First-principles data

According to r2SCAN with HSE06 band edges, the point defect V<sub>F</sub> in ErFMoO<sub>4</sub> [P2<sub>1</sub>/c, monoclinic] (remark: further charges may be stable) has a ZPL energy for hole capture by the 0 charge state of 4.05 eV, a Franck-Condon shift d<sub>FC</sub> for capture of a hole by a center of charge 0 of 1.18 eV, a mean phonon energy ħω for hole capture at q = 0 of 79 meV, a lower bound to the Huang-Rhys S factor for hole capture at a centre in charge state 0 of 15.0, a classical hole capture barrier (q = 0) of 1.74 eV and a vertical emission energy for radiative hole capture by the 0 state of 2.87 eV.
According to SevenNet-l3i5 (machine-learned potential), MgSnAsSb [R3m] has a lowest zone-center optical phonon frequency (negative if imaginary) of 41.61 cm-1.
At the r²SCAN level, As<sub>5</sub>BGa<sub>2</sub>In<sub>2</sub> [Cm, monoclinic] shows a unit-cell parameter a of 13.25 angstrom, a unit-cell parameter b of 3.983 angstrom and a c-axis length of 9.835 angstrom.
According to r2SCAN+rVV10 with HSE06 band edges, Sn on In's site in ZnIn2Te3Se [P1] (site 1a at 0.24 0.76 0.48) has a donor level (1+/0) above E<sub>v</sub> of 1.06 eV, a donor level (1+/0) below E<sub>c</sub> of 0.58 eV, an acceptor level (0/1-) above E<sub>v</sub> of 1.22 eV and an acceptor level (0/1-) below E<sub>c</sub> of 0.42 eV.
At the HSE06 level, Ca on Zr's site in monoclinic ZrO2 [P21/c] (remark: the host may rearrange around Ca_Zr(0); shallow levels aren't counted) shows a maximum stable charge of 0 e.
According to SG4, AlAsGa<sub>2</sub>P<sub>2</sub> [P-3m1, trigonal] (constrained to the In<sub>2</sub>AlP<sub>2</sub>As lattice) has a mean density of states in a window of roughly ±0.2 eV centred on E<sub>F</sub> of 0.484 states/eV per atom.
At the r2SCAN+rVV10 level, AuLaSTe [Pbcm, orthorhombic] shows a V<sub>zz</sub> at the La nucleus of -5.03 ×10²¹ V/m², a η of the EFG at La of 0.22, an absolute value of eQV_zz/h at the lanthanum nucleus of 25.0 MHz, a highest NQR transition frequency for La of 5.34 MHz, a V<sub>zz</sub> at the Te nucleus of 26.1 ×10²¹ V/m² and a η of the EFG at Te of 0.99.
At the r2SCAN+rVV10 level, SeTe<sub>5</sub>Zr<sub>4</sub> [C2/m, monoclinic] shows a Zr 4d projected DOS at the Fermi level (states/eV per Zr atom) of 0.55, a Te 5s projected DOS at the Fermi level (states/eV per Te atom) of 0.004, a Te 5p projected DOS at the Fermi level (states/eV per Te atom) of 0.15 and a Se 4p projected DOS at the Fermi level (states/eV per Se atom) of 0.017.
According to r2SCAN+rVV10, HSeY [P-6m2, hexagonal] has a compression modulus of 90 GPa.
At the DD-RSH-CAM level, the point defect H<sub>i</sub> in BiCsF<sub>6</sub> [R-3, rhombohedral] shows a donor level (1+/0) above E<sub>v</sub> of 6.11 eV, a donor level (1+/0) below E<sub>c</sub> of 2.95 eV, an acceptor level (0/1-) above E<sub>v</sub> of 7.06 eV and an acceptor level (0/1-) below E<sub>c</sub> of 2.01 eV.
At the PBEsol level, CdCl<sub>6</sub>KSb [P312, trigonal] (remark: doubtful) shows a harmonic average of the effective mass of holes over crystal directions of 5.720 m0.
According to r²SCAN, the (10-11) C<sub>5</sub>Hf<sub>4</sub>Ta surface [R-3m, rhombohedral] (C-terminated, with Hf, C, Hf, C and Ta beneath) has a work function Φ of 4.44 eV.
According to r²SCAN, a neutral Co vacancy in TaCoAl2 [P4/mmm] (32-atom cell) has a mean density of states in a window of roughly ±0.4 eV centred on E<sub>F</sub> of 0.389 states/eV per atom.
According to r²SCAN, Bi<sub>4</sub>Ir<sub>2</sub>O<sub>11</sub> [P-1, triclinic] has an occupation n_2p per O atom of 4.9 and a barycentre of the filled part of the O 2p band referenced to the valence band edge E<sub>v</sub> of -4.15 eV.
At the r2SCAN+U+rVV10 level, Cl<sub>3</sub>CoLi [P2<sub>1</sub>/m, monoclinic] shows a Néel temperature T<sub>N</sub> of 13 K, a T<sub>MF</sub> of 45 K, a θ<sub>CW</sub> of -45 K, a width of the magnon spectrum of 7.8 meV and a maximum magnon velocity of 4.1 km/s.
At the PBEsol level, Na2AlGaS3Te [P1] shows a computed energy band gap of 2.67 eV.
At the r²SCAN level, CdSe<sub>5</sub>Zn<sub>4</sub> [P3m1, trigonal] shows a conduction-band density-of-states effective mass of 0.13 m0, a conduction-band effective DOS at 300 K of 1.2e+18 cm^-3, an energy separation between the two lowest conduction bands of 0.43 eV, a m<sub>h</sub>* of 1.2 m0, a valence band DOS mass of 1.6 m0 and an effective DOS N<sub>v</sub> (T = 300 K) of 4.9e+19 cm^-3.
According to HSE06, the point defect Ga<sub>C</sub> in 4H-CSi (2b position, fractional coordinates 1/3, 2/3, 0.44) has a ZPL energy for hole capture by the -1 charge state of 1.67 eV, a Franck-Condon shift d<sub>FC</sub> for capture of a hole by a center of charge -1 of 0.36 eV, a mean phonon energy ħω for hole capture at q = -1 of 83 meV, a lower bound to the Huang-Rhys S factor for hole capture at a centre in charge state -1 of 4.3, a classical hole capture barrier (q = -1) of 1.21 eV and a vertical emission energy for radiative hole capture by the -1 state of 1.31 eV.
At the HSE06 level, O<sub>2</sub>Si [P6<sub>3</sub>22, hexagonal] shows an atomic volume of 16.0 A^3/atom. As measured, O2Si (P3121) has a volume of 12.56 Å³/atom (diffraction).
At the r2SCAN+rVV10 shifted to the HSE06 gap level, C<sub>18</sub>H<sub>13</sub>N<sub>3</sub>O<sub>3</sub> [P-1, triclinic] shows a refractive index nearly perpendicular to (100) at a wavelength of 589 nm of 1.53, a n(589 nm) at 42° from the b axis of 2.23 and a principal refractive index at 589 nm (axis inclined 32° to c) of 5.62.
According to PBEsol, O<sub>6</sub>PbTa<sub>2</sub> [C2/m, monoclinic] has a lowest zone-center optical phonon frequency (negative if imaginary) of 46.86 cm-1, a mean clamped-ion dielectric constant of 4.849 and an isotropically averaged refractive index n(λ → ∞) of 2.202.
At the r2SCAN+rVV10 level, the (1 1 0) Se<sub>4</sub>SnSr<sub>2</sub> surface [Ama2, orthorhombic] shows a surface energy per unit area of 0.43 J m-2.
At the r²SCAN level, Ca<sub>2</sub>In<sub>3</sub>Zn [Cm, monoclinic] shows a bare conduction-electron plasma energy E<sub>p</sub> of 3.74 eV, a smallest principal Drude plasma energy ħω_p of 3.56 eV, a lowest-energy plasmon of 11.55 eV, a percentage of solar radiation absorbed by an opaque slab of 42 %, a visible transmittance T<sub>vis</sub> at a film thickness of 10 nm of 17 % and a hyperbolic bandwidth of 0.00 eV.
At the r²SCAN level, PdRhSn<sub>4</sub>Sr<sub>2</sub> [Amm2, orthorhombic] shows a shortest Rh–Sn bond length of 2.75 angstrom, a shortest Pd–Sn bond length of 2.78 angstrom, a shortest Sr–Rh bond length of 3.22 angstrom and a shortest Sr–Pd bond length of 3.24 angstrom.